Calculated properties

At the r²SCAN level, YCu4Si2 in Cmmm shows a density of 6.55 g/cm³, an energy above competing phases of 35 meV/atom, a cohesive energy of 4.56 eV/atom and a states at Fermi level of 0.27 per eV per atom.
According to HSE06, a random alloy of Zn0.629Pb0.371Se in F-43m (remark: The cell didn't keep the structure that is given, since its atoms moved up to 1.5 Å from their sites and it was strained by 8%, so its values are those of a distorted form) has a calculated band gap of 1.88 eV.
At the r²SCAN with HSE06's shift level, a-Nb0.78Ga0.15Ti0.07O2.315 (remark: a learned potential made the glass) shows a calculated Tauc gap of 4.19 eV and a refractive index at 633 nm of 2.131.
At the HSE06 level, MgCdSi2As4 in I-4 shows a calculated least direct gap of 1.87 eV.
According to r²SCAN, CdZn3S4 in P-43m (at 300 K) has a frequency below which heat is carried in 100 nm grains (50%) of 58 cm-1 and a frequency below which heat is carried in 100 nm grains (90%) of 138 cm-1.
At the r²SCAN+rVV10 level, AcCu2In in Fm-3m shows a net magnetic moment of 0.00 μB/atom.
According to optB88-vdW, tetragonal CsO2 in I4/mmm (remark: without LO-TO splitting) has a highest zone-center phonon frequency of 1111 cm-1. In experiments on it, the highest zone-centre phonon is 1136 cm⁻¹ (single crystal, Raman).
At the r²SCAN+rVV10 level, ordered Sr0.5Ca0.5Cu in R3m shows an interband ε2 (0.5 eV) of 60, an interband ε2 (0.75 eV) of 41, an interband ε2 (1 eV) of 21, an interband ε2 (1.25 eV) of 15, an interband ε2 (1.5 eV) of 15 and an interband ε2 (2 eV) of 4.9.
According to r²SCAN+rVV10, the Al(111)/Fe(110) interface has a work of separation of 3.71 J/m², a shortest distance across of 2.39 Å and a contact potential of -0.870 eV.
According to r²SCAN, La6CuAu in I4/mmm has an electrons per atom (filled shells, Au 5d) of 9.5 and a band centre from the Fermi level (filled shells, Au 5d) of -4.94 eV.
According to PET-OMat-S (machine-learned potential), IrCo4Ni2 in R3m (-3% biaxial strain parallel to (0001)) has a volume of 11.1 Å³/atom.
At the r²SCAN+U level, K2CoF4 in C2/m shows a Neel temperature of 57 K, a mean field temperature of 138 K, a Curie Weiss temperature of -143 K, a magnon bandwidth of 24 meV, a fastest magnon speed of 10 km/s and a slowest magnon speed of 0.28 km/s. Experiment gives K2CoF4 (I4/mmm) a Néel temperature of 108 K (neutron diffraction).
At the r²SCAN with HSE06 band edges level, a carbon atom occupying an arsenic lattice site (C_As) in CdGaAsS in R3m shows a transition level above valence band (0/-1) of 0.04 eV and a transition level below conduction band (0/-1) of 1.35 eV.
At the r²SCAN level, ZnBe2S3 in Fdd2 shows a rms displacement at 298 K (Zn, a) of 0.088 Å, a rms displacement at 298 K (Zn, b) of 0.089 Å, a rms displacement at 298 K (Zn, c) of 0.091 Å, a rms displacement at 298 K (Be, a) of 0.090 Å, a rms displacement at 298 K (Be, b) of 0.088 Å and a rms displacement at 298 K (Be, c) of 0.088 Å.
At the HSE06 level, the complex formed by a nitrogen atom occupying an oxygen lattice site and a nitrogen atom occupying an oxygen lattice site (N_O–N_O) in zircon-type HfSiO4 shows a net spin moment (charge +2) of 0 μB, a net spin moment (charge +1) of 1 μB, a net spin moment (charge 0) of 0 μB and a net spin moment (charge -2) of 0 μB.
According to r²SCAN, Sc2Rh5P2 in P4/mmm has an interband ε2 (0.5 eV) of 67, an interband ε2 (0.75 eV) of 46, an interband ε2 (1 eV) of 34, an interband ε2 (1.25 eV) of 34, an interband ε2 (1.5 eV) of 39 and an interband ε2 (2 eV) of 24.
At the r²SCAN level, MgRuIn2 in Cmcm shows an interband ε2 (3 eV) of 19 and an interband ε2 (5 eV) of 9.4.
According to HSE06 + spin-orbit coupling, conduction electrons in Sr3MgSb2O9 in P-3m1 has a highest power factor over relaxation time (300 K) of 2.3 ×10¹⁰ W/(m K² s), a highest power factor over relaxation time (600 K) of 6.3 ×10¹⁰ W/(m K² s) and a highest power factor over relaxation time (900 K) of 11 ×10¹⁰ W/(m K² s).
According to r²SCAN, Pd5Al6 in Immm has a nearest neighbours (Pd–Al) of 2.57 Å.
According to HSE06 + spin-orbit coupling, conduction electrons in Sn3GeO5 in P21 has a Seebeck coefficient at 300 K (doping 1e+18 per cm³) of -521 μV/K, a Seebeck coefficient at 300 K (doping 1e+19 per cm³) of -326 μV/K, a Seebeck coefficient at 300 K (doping 1e+20 per cm³) of -150 μV/K and a Seebeck coefficient at 300 K (doping 1e+21 per cm³) of -49 μV/K.
At the r²SCAN+U level, FePtO4 in I41md shows a wavelength (dip in reflectance) of 670 nm and a reflectance (dip in reflectance) of 20 %.
At the r²SCAN level, Sc4PtIn12 in Im-3m shows a formation energy of -0.37 eV/atom.
According to r²SCAN, Y2Ru2In3 in C2/m has a reflectance (450 nm) of 52 %, a reflectance (550 nm) of 48 %, a reflectance (633 nm) of 48 % and a reflectance (650 nm) of 49 %.
According to r²SCAN, VPt2/AlGaAs2(001) has an interface energy of 0.74 J/m².